| compound | space group | case | measured | theory | remark | conduction-band effective mass [m0] |
|---|---|---|---|---|---|---|
| Ca4H5Si3B5O20 | P1 | - | - | r²SCAN | - | 0.55 |
| YFClI | R3m | - | - | r²SCAN+D3(BJ) | - | 0.94 |
| MoTeS | R3m | - | - | r²SCAN+rVV10 | - | 0.69 |
| Rb2K2Sb2O5 | Cm | - | - | r²SCAN | - | 1.50 |
| NaPuCO5 | P63/mmc | - | - | PBEsol+SOC | - | 4.99 |
| CaNb4O11 | P6322 | - | - | r²SCAN | - | 2.90 |
| LiSrScBr6 | P-31c | - | - | r²SCAN+rVV10 | - | 14.00 |
| TeSe3O | P1 | under uniaxial strain of +1.5% in the [010] direction | - | mTASK | - | 1.07 |
| Li9BiSb2 | Immm | +1.5% equibiaxial strain in (001), other strain components zero | - | PBEsol | doubtful | 0.36 |
| HfZrRh2As2 | R3m | - | - | PBEsol | doubtful: two programs disagree under PBEsol | 0.44 |
| MoSe2 | P-6m2 | external pressure of 2 GPa | MoSe2 (1H monolayer, P63/mmc): electron mass = 0.8 m_e (monolayer, temperature dependence of Shubnikov-de Haas oscillation amplitude) | HSE06 | - | 0.53 |
| CsZnAs3O6 | R3 | - | - | r²SCAN | - | 0.91 |